First-principles data

DFT (r2SCAN) gives hexagonal YAuIn in P$\bar{6}$2m, No. 189 (non-spin-polarized) a volume per atom of 22.8 Å³ per atom. In experiments on YAuIn (P-62m), the volume is 22.24 Å³/atom (diffraction).